When YNi (Pnma) is measured, a = 7.156, b = 4.124, c = 5.515 Å (diffraction, on the paper's own axes).
Task: estimate the r²SCAN+rVV10 result for FeB-type YNi [Pnma].
Answer: a-axis length 7.150 angstrom, cell parameter along the b axis 4.063 angstrom and c-axis lattice parameter 5.463 angstrom

Q: What does r2SCAN give for rhombohedral SrMgPtAg [R3m, no. 160]?
A: The worst-axis resistivity scaling figure of merit ρ_0 × λ is 24.9 ×10⁻¹⁶ Ω m².

Task: estimate the r²SCAN+rVV10 shifted to the HSE06 gap result for monoclinic C4H14Cl2N2O [C2/c, no. 15].
Answer: RI (long-wavelength limit) 1.63, ε_∞ 2.65, index of refraction at 589 nm 1.64, birefringence Δn at long wavelengths 0.034, refractive-index anisotropy at 589 nm 0.036 and Abbe value 58

Q: What does r²SCAN+rVV10 shifted to the HSE06 gap give for triclinic C24H24N2O2 [P-1, no. 2]?
A: The refractive index for 589 nm light polarised at an angle of 42° to the b-axis is 1.60, the RI at 589 nm (41° from the c axis) is 2.08 and the RI at 589 nm (50° from the c axis) is 2.53.

Task: estimate the r²SCAN+rVV10 result for orthorhombic EuAl2Se4 [Cccm, no. 66] (at 600 K).
Answer: phononic part of the thermal conductivity 1.2 W m-1 K-1, isotopically pure lattice thermal conductivity 1.2 W m-1 K-1, lattice thermal conductivity including grain-boundary scattering (100 nm grains) 1.0 W m-1 K-1, lattice thermal diffusivity α_L 0.80 mm²/s, ρc_v 1.56 MJ/(m³ K) and heat-capacity-weighted anharmonic linewidth-to-frequency ratio in percent 3.3

Task: estimate the r2SCAN result for rhombohedral GdZnPO [R-3m, no. 166] (at 300 K).
Answer: phononic part of the thermal conductivity 8.4 W m-1 K-1, isotopically pure lattice thermal conductivity 8.6 W m-1 K-1, lattice thermal conductivity including grain-boundary scattering (100 nm grains) 4.6 W m-1 K-1, lattice thermal diffusivity α_L 3.9 mm²/s, ρc_v 2.17 MJ/(m³ K) and heat-capacity-weighted anharmonic linewidth-to-frequency ratio in percent 1.8

Q: What does r2SCAN give for cubic Zn4GaSn [F-43m, no. 216]?
A: The Sn 5s orbital occupancy per atom is 1.8, the occupied Sn 5s band center relative to the Fermi level is -6.93 eV, the Sn 5p orbital occupancy per atom is 3.1 and the occupied Sn 5p band center relative to the Fermi level is -3.97 eV.

Task: estimate the r²SCAN with HSE06 band edges result for an O-on-F antisite defect (O_F) in monoclinic Ba2Ti4O9F2 [C2/m, no. 12] (remark: further charges may be stable).
Answer: free-to-bound emission linewidth at room temperature (electron capture in charge state 0) 0.71 eV

Q: What does r2SCAN give for Hf2PtCu [P21/m]?
A: The mean E_vac for a set of vacancies is 1.96 eV.

Task: estimate the r²SCAN with HSE06 band edges result for Zr replacing La (Zr_La) in triclinic La3Mo4O16F [P-1, no. 2] (site 2i at 0.22 0.72 0.38) (remark: further charges may be stable).
Answer: spectral width of the emission at room temperature (h⁺ capture, initial q = 0) 0.75 eV

Q: What does HSE06 give for rhombohedral Li5HF4 [R-3m, no. 166] (+2% biaxial strain in the (0001) plane)?
A: The computed bandgap energy is 6.45 eV.

Task: estimate the r²SCAN+D3(BJ) result for Ca2AsPS6 [R3].
Answer: lowest ω_opt(Γ) (< 0 if imaginary) 40.57 cm⁻¹

Q: What does r2SCAN give for orthorhombic Ca2LaPt2PdPb3 [Amm2, no. 38]?
A: The ΔH_f is -0.84 eV atom⁻¹.

Task: estimate the r²SCAN + SOC result for tetragonal Ag4TeO5 [I4/m, no. 87] (remark: The undoped crystal's own electrons and holes change the coefficient by 10 μV/K or more up to 10¹⁹ per cm³ at 300 K, up to 10²¹ at 600 K and up to 10²¹ at 900 K, and the second set's often at heavier doping and lower temperature too. Those values, of which some even have their sign reversed, hang on the gap, and on giving electrons and holes the same relaxation time. r2SCAN usually makes a gap too narrow. HSE06 gives these bands a gap of 0.86 eV).
Answer: undoped a-axis Seebeck coefficient at room temperature -179 μV K⁻¹, undoped a-axis Seebeck coefficient at 600 K -126 μV K⁻¹, undoped a-axis Seebeck coefficient at 900 K -119 μV K⁻¹, intrinsic Seebeck coefficient along the c axis at room temperature -167 μV K⁻¹, intrinsic Seebeck coefficient along the c axis at 600 K -116 μV K⁻¹ and intrinsic Seebeck coefficient along the c axis at 900 K -100 μV K⁻¹

Q: What does r2SCAN give for Li2IrCuH6 [P-3m1]?
A: The energy separation between the two highest valence bands is 0.00 eV.

Q: What does PET-OMat-S (machine-learned potential) give for cubic MgYCu2 [Fm-3m, no. 225] (remark: without LO-TO splitting)?
A: The highest Γ-point phonon frequency is 228 cm⁻¹.

Task: estimate the r2SCAN result for tetragonal Sr2Pd3Al4Ge [P-4m2, no. 115].
Answer: density of states at the Fermi level 0.51 per eV per atom

Task: estimate the r2SCAN result for π-thulium borate.
Answer: hole effective mass m_h* normal to the (001) plane 1.5 m_0, hole effective mass along the b axis 7.1 m_0 and m_h* (∥ a) 14 m_0

Task: estimate the r2SCAN result for tetragonal CuAlS2 (copper aluminum disulfide) [P-4m2, no. 115] (at 300 K).
Answer: third-order force as a percentage of the second-order force for classical thermal displacements 20, percentage share of four-phonon interactions in the scattering of heat-conducting phonons 16 and tunnelling contribution as a percentage of thermal conductivity 1

Task: estimate the r²SCAN+rVV10 result for MgCdTe2 [Pmc21].
Answer: nearest-neighbour bond length d(Mg–Te) 2.78 angstrom and nearest-neighbour bond length d(Cd–Te) 2.82 angstrom

Q: What does optB86b-vdW give for tetragonal ScRhFeCd [I-4m2, no. 119]?
A: The computed bandgap energy is 0.00 eV.

Task: estimate the r²SCAN+rVV10 with HSE06 band edges result for Br replacing S (Br_S) in rhombohedral PtS2 (platinum disulfide) [R-3m, no. 166].
Answer: (0/+) donor level above the valence band 1.33 eV, (0/+) donor level below the conduction band 0.74 eV, (−/0) acceptor level above the valence band 1.85 eV and (−/0) acceptor level below the conduction band 0.22 eV

Task: estimate the r2SCAN result for CoNi2Ga3Ge [R-3m].
Answer: largest atom-resolved magnetic moment 1.17 μ_B, saturation magnetisation μ_0M_s 0.00 T, unsigned degree of spin polarisation at E_F 0.00 % and energy gain of the FM state over the most stable alternative spin configuration -12.1 meV per magnetic atom

Q: What does HSE06 give for thortveitite (scandium disilicate) [C2/m, no. 12] (at 5 GPa)?
A: The computed lowest direct band-gap energy E_dir is 6.712 eV and the hole effective mass m_h* harmonically averaged over directions is 2.750 m_0.

Q: What does r2SCAN give for ScMn3C2 [Amm2]?
A: The plasma frequency is 2.97 eV, the Fermi-surface rms average of v_F is 2.75 ×10⁵ m/s, the figure of merit ρ_0λ is 15.8 ×10⁻¹⁶ Ω m², the ω_p,min is 2.40 eV, the Drude plasma energy (maximum over directions) is 3.35 eV and the resistivity–mean free path product along the best axis is 13.0 ×10⁻¹⁶ Ω m².

Task: estimate the r2SCAN result for tetragonal EuPd2Si2 [I4/mmm, no. 139].
Answer: average Bader volume per Eu atom 18.1 Å^3, average Bader volume per Pd atom 19.2 Å^3 and average Bader volume per Si atom 16.2 Å^3

Task: estimate the r²SCAN+rVV10 with HSE06 band edges result for monoclinic TaTe2 (20-1) on top of orthorhombic Si2N2O (100) (remark: this method failed a lab check: a barrier's change between two metals on one substrate).
Answer: barrier height Φ_Bn 3.20 eV and barrier height Φ_Bp 3.46 eV

Q: What does r²SCAN+rVV10 give for monoclinic EuAl2Cl8 [P2/c, no. 13]?
A: The Al quadrupolar coupling constant C_Q (absolute value) is 2.03 MHz and the highest Al NQR frequency is 0.591 MHz.

Task: estimate the r²SCAN+rVV10 result for a neutral Cu-site vacancy (V_Cu) in monoclinic LaCuTe2 [P21/c, no. 14] (Cu-rich).
Answer: formation energy E_f 0.11 eV

Q: What does r²SCAN+rVV10 give for C16H13ClO3S [P-1]?
A: The S 3p orbital occupancy per atom is 1.6, the VBM-referenced center of mass of the occupied S 3p partial DOS is -7.49 eV, the Cl 3p orbital occupancy per atom is 5.1 and the VBM-referenced center of mass of the occupied Cl 3p partial DOS is -3.44 eV.

Q: What does HSE06 give for the (010) surface of K2U3O8(IO3)4 [P-1] (ending in O over O and K, from the bulk band edges)?
A: The surface electron affinity is 4.38 eV.

Task: estimate the r2SCAN result for NaReO4 [I41/a] (remark: without LO-TO splitting).
Answer: highest Γ-point phonon frequency 991 cm⁻¹